Compound; Symmetry; System; Functional; Remark; Result; experiment
beta-tellurium dioxide; -; -; HSE06; -; calculated band gap E_g 3.61 eV; optical gap = 3.7 eV (optical absorption)
fergusonite lanthanum niobate; -; -; r²SCAN; -; "phonon free energy F_ph(50 K) 63 meV per atom; phonon free energy F_ph(100 K) 61 meV per atom; phonon free energy F_ph(200 K) 50 meV per atom; phonon free energy F_ph(298 K) 32 meV per atom; phonon free energy F_ph(600 K) -61 meV per atom; phonon free energy F_ph(1000 K) -241 meV per atom"; -
Ag2Mg4Sr (110) surface; P42/mnm, tetragonal; terminated by Ag (out of Mg2Ag) over 2 Mg (out of Mg2Ag) and 2 Mg; r²SCAN; -; work function φ 3.59 eV; -
AgAsSeO6; P312; -; r2SCAN+SOC; The undoped crystal's own electrons and holes change the coefficient by 10 μV/K or more up to 10¹⁸ per cm³ at 600 K and up to 10¹⁹ at 900 K, and the second set's often at heavier doping and lower temperature too. Those values, of which some even have their sign reversed, hang on the gap, and on giving electrons and holes the same relaxation time. r2SCAN usually makes a gap too narrow. HSE06 gives these bands a gap of 1.97 eV; "undoped Seebeck coefficient at 600 K in the density-of-states scattering model -568 uV/K; undoped Seebeck coefficient at 900 K in the density-of-states scattering model -370 uV/K"; -